Simulation summary

r²SCAN, of the electrons alone, at long wavelengths run on β-magnesium molybdate finished: n_max − n_min = 0.029, RI = 1.779 [experimental value: refractive index = 1.84 (powder, at 589 nm, greatest principal value, grain immersion in white light)]
r²SCAN run on Ba₃IrO₆ [P4/mnc] finished: mean local plus induced spin moment per Ir atom = 2.88 μB
GGA-PBEsol run on KLuPo₂ [P6₃/mmc] (remark: without LO-TO splitting) finished: maximum zone-center phonon frequency (no LO-TO splitting) = 145 cm-1
r²SCAN run on LaPd₄Sn₃Sr₂ [P4̄m2] finished: imaginary dielectric function ε2 (interband only) at 3 eV = 7.9, imaginary dielectric function ε2 (interband only) at 5 eV = 6.6
r²SCAN+U run on YCrTeO6 [P-31c] finished: net magnetization = 0.00 μ_B/atom
r²SCAN run on CuSb₂Ti₅ [I4/mcm] finished: calculated band gap in the presence of spin-orbit coupling = 0.00 eV
r²SCAN+rVV10 run on La₄OSbSn [Cmcm] finished: partial DOS of O 2p states at EF per eV and O atom = 0.064
DD-RSH-CAM run on indium gallium zinc oxide [R3m], substitutional gadolinium on the gallium site (Gd_Ga) (remark: 4f levels left out) finished: (+1/0) charge transition level above the VBM = 0.96 eV, donor ionization energy (+1/0) = 3.51 eV
r²SCAN run on La2PtAu2 [C2/m] finished: product of resistivity and electron mean free path along the least favourable axis = 33.6 ×10⁻¹⁶ Ω m²
HSE run on water [C222₁] finished: calculated lowest direct bandgap = 7.31 eV, calculated band gap in the presence of spin-orbit coupling = 6.89 eV [experimental value: H2O (ice, P63/mmc): optical gap = 7.4 eV (ultraviolet absorption edge)]
r²SCAN run on Y2MnN3 [Immm] finished: bulk elastic modulus = 174 GPa
r²SCAN+rVV10 run on Si₂N₂O(110) covered by Ni(001) (remark: this method failed its lab check) finished: W_sep = 2.30 J m-2, work of adhesion (limited to the metal's work of cohesion) = 2.30 J m-2, Young's contact angle = 102 degrees